Computed values

r2SCAN+rVV10 gives NaRuBr3 [R-3] a net magnetic moment μ of 0.00 μB/atom.

r²SCAN gives Ba2Ni2Ga3Si [Cm] a formation energy of -0.49 eV atom⁻¹.

r2SCAN+U gives Gd2CuCoO6 [R-3] a highest magnetic moment on any atom of 6.86 Bohr magnetons.

r²SCAN gives LiPt2Al4 [R-3m] an energy width ΔE of the transparent range above the lowest plasmon resonance of 0.00 eV, a hyperbolic window width ΔE of 0.00 eV, a CIE 1976 a,b chroma of 61, a CIELAB lightness of 90, a CIELAB red–green component of -11 and a CIELAB yellow-blue coordinate b* of 60.

r²SCAN gives BaNdO(BO3) [Pm] an electronic dielectric constant of 3.50, a min ω_opt(Γ) of 35 1/cm, an ω_max(Γ) with LO–TO splitting of 1367 1/cm and an average polar-mode frequency ⟨ω⟩ of 116 1/cm.

PET-OMAD-S (machine-learned potential) gives NaTaN2 [R-3m] (-2.4% biaxial strain in the (11-20) plane) a strain energy of 13.95 meV per atom and a mean in-plane stress σ_∥ (positive = tensile) of -8.137 GPa.

HSE06 gives GaSn2TaO6 [R3] a computed direct band gap of 3.16 eV.

PET-OMAD-S (machine-learned potential) predicts that Ti2VC3 [I4/mmm] has a cell volume per atom of 9.5 Å^3/atom.

PBEsol predicts that Ti2AlC MAX phase [P63/mmc] (+1.5% biaxial strain in the (0001) plane) has a unit-cell parameter a of 3.083 Å, a lattice constant c of 13.54 Å, a density ρ of 4.013 g/cm³, a mean distance to the closest neighbouring atom of 2.299 Å, a shortest Al–neighbor distance in the first coordination shell of 2.878 Å and a longest Al–X distance (X = first-shell neighbor) of 3.083 Å. In the lab, unstrained Ti2AlC (211 MAX phase, P63/mmc) shows a density of 4.1 g/cm³. In the lab, unstrained Ti2AlC (P63/mmc) shows a = 3.06, c = 13.647 Å (powder XRD).

PBEsol gives CuAlAsCl [R3m] a direction-averaged hole mass m_h (harmonic mean) of 0.329 m₀.

r2SCAN+rVV10 gives Tc6Sn2Sb3As9 [C2] a cell volume per atom of 18.0 Å^3/atom.

optB88-vdW gives L12 ZrIr3 a formation energy of -0.77 eV atom⁻¹.

PBEsol predicts that Pd2Si [Fm-3m] has a density ρ of 8.837 g/cm³, a mean distance to the closest neighbouring atom of 2.450 Å, a unit-cell parameter a of 5.658 Å and a mean distance between the palladium site and the 10 closest atoms of 2.677 Å. In experiments on Pd2Si (hexagonal, large cell, P-62m), the density is 9.46 g/cm³.

r2SCAN+rVV10 predicts that Ba4Ca5P6 [P31m] has a formation energy of -1.32 eV atom⁻¹.

PBE gives 3C-metallic silver a cell volume per atom of 17.9 Å^3/atom. Experimentally, it has a volume of 16.87 Å³/atom (diffraction).

r²SCAN predicts that Cs2Mg3W4O16 [I-42d] has a density ρ of 4.63 g/cm³, an energy above the convex hull of competing phases of 72 meV per atom and a cohesive energy per atom of 5.86 eV atom⁻¹.

r²SCAN gives CsOs2P2 [I4/mmm] (no spin) a shear modulus of elasticity of 33 GPa and a Young's modulus of 84 GPa.

r²SCAN gives a (107) slab of La3Au4Ge4 [Immm] (remark: on (107), nearest to Au and Ge) a r2SCAN energy of H2 fragments coadsorbed on neighboring sites of -0.53 eV.

r2SCAN0 predicts that Fr2KYCl6 [P-3m1] has a computed band gap of 7.21 eV.

r²SCAN predicts that Na2Al2O(BO3)2 [P-31c] has a cell volume per atom of 11.8 Å^3/atom. As measured, it has a volume of 11.78 Å³/atom (diffraction).

PBE predicts that tetragonal PbTiO3 [P4mm] (at 10 GPa) has a computed band gap of 1.66 eV.

r²SCAN predicts that indium triphosphide [R-3m] has a phonon-limited resistivity along the most conductive direction at 300 K of 71.06 micro-ohm cm, a ratio of the resistivity along the least conductive direction to that along the most conductive of 1.16, a phonon-limited resistivity at 77 K from the Ziman formula (r2SCAN) of 11.47 micro-ohm cm, a temperature coefficient of the phonon-limited resistivity at 300 K in r2SCAN of 0.379 % per K, a Drude mean free time of electrons at 300 K from the r2SCAN functional of 21.2 fs and a r2SCAN plasma frequency of 1.71 eV.

PBEsol+DMFT at 600 K, paramagnetic gives manganese(II) hydrogen carbonate [C2/c] (double counting: following, kelvin: 600) an E_g (DMFT, paramagnetic) of 5.3 eV, a largest long-lived local moment along one axis in paramagnetic DMFT of 4.9 Bohr magnetons and a largest DMFT instantaneous local moment m_inst along the spin quantisation axis of 4.90 Bohr magnetons.

HSE06 gives LaAgCdAs2 [P3m1] a computed band gap of 1.07 eV.